Calculated properties

HSE06 hybrid DFT run on MgTa2O6 (space group Amm2) finished: volume = 17.1 Å³/atom; vs lab value: MgTa2O6 (P42/mnm): volume = 11.38 Å³/atom (diffraction)
r2SCAN meta-GGA run on Ge7Si6C3 (space group No. 160), As_Ge (site 1 of 7), 14.3% As substitution finished: density of states within about 0.4 eV of the Fermi level = 0.155 states/eV per atom
HSE06 hybrid DFT run on MgPt2In (space group I4/mmm), +1.5% biaxial strain in the (001) plane finished: density of states within about 0.2 eV of the Fermi level = 0.263 states/eV per atom, mean Fermi velocity = 9.929 10⁵ m/s, energy relative to the unstrained cell = 3.326 meV/atom, mean in-plane stress, positive in tension = 2.563 GPa
DFT (PBEsol) run on SnAg4 (space group No. 166) finished: volume = 18.3 Å³/atom
r2SCAN meta-GGA run on GaCd2AgO4 (space group No. 121) finished: field gradient Vzz (Ag) = 9.44 ×10²¹ V/m², field gradient's asymmetry (Ag) = 0.00, field gradient Vzz (Cd) = 3.93 ×10²¹ V/m², field gradient's asymmetry (Cd) = 0.00, field gradient Vzz (Ga) = 0.42 ×10²¹ V/m², field gradient's asymmetry (Ga) = 0.00
r2SCAN meta-GGA run on GaMn6LaGe5 (space group No. 38) finished: log moment slope with log volume = 0.96, hydrostatic bulk modulus = 69.3 GPa
r2SCAN meta-GGA run on SnTi4C3 (space group No. 194) finished: calculated band gap = 0.00 eV
r²SCAN+rVV10 with HSE06 band edges run on orthorhombic InVO4(011) on top of cubic Cu2O(111) finished: valence offset (film less substrate) = -2.74 eV, conduction offset (film less substrate) = -0.0392 eV
DFT (PBEsol) run on chalcopyrite CdSiAs2 (space group I-42d), Bi substituting for Cd, 1 in 8 finished: calculated gap between filled and empty levels = 0.000 eV
r2SCAN meta-GGA run on MgBaGe (space group No. 198), (110) slab, 10.2 Å thick finished: surface ionization energy = 2.47 eV
r2SCAN meta-GGA run on Cr2C (space group No. 60) finished: largest atomic moment = 1.88 μB, magnetisation = 0.00 T, size of the spin polarisation at Fermi level = 0.00 %, lead of parallel spins over the best other order = -103 meV per magnetic atom
vdW-DF2 run on 2H-MoSe2 finished: volume = 23.5 Å³/atom
r²SCAN+rVV10, against HSE06's band edges run on BeZn3Te4 (space group No. 31), H_i finished: defect's donor level, below the conduction-band bottom = 1.87 eV, defect's acceptor level, above the valence-band top = 0.75 eV, defect's deepest level, from the nearer band edge = 0.75 eV, formation energy of interstitial H⁺ at the valence-band top = 1.42 eV
r2SCAN meta-GGA run on CuLa2Ge3 (space group No. 25) finished: density = 6.82 g/cm³
r²SCAN with HSE06 band edges run on wollastonite (CaSiO3) (space group No. 2), Li_Ca, 2i site, fractional coordinates 0.03, 0.25, 0.01, growth regime where this defect forms most readily (remark: further charges may be stable) finished: formation energy with Fermi level in mid gap = 0.39 eV
r2SCAN meta-GGA run on ordered Ta3W1.5Mo0.5 (space group No. 11) finished: bulk modulus = 241 GPa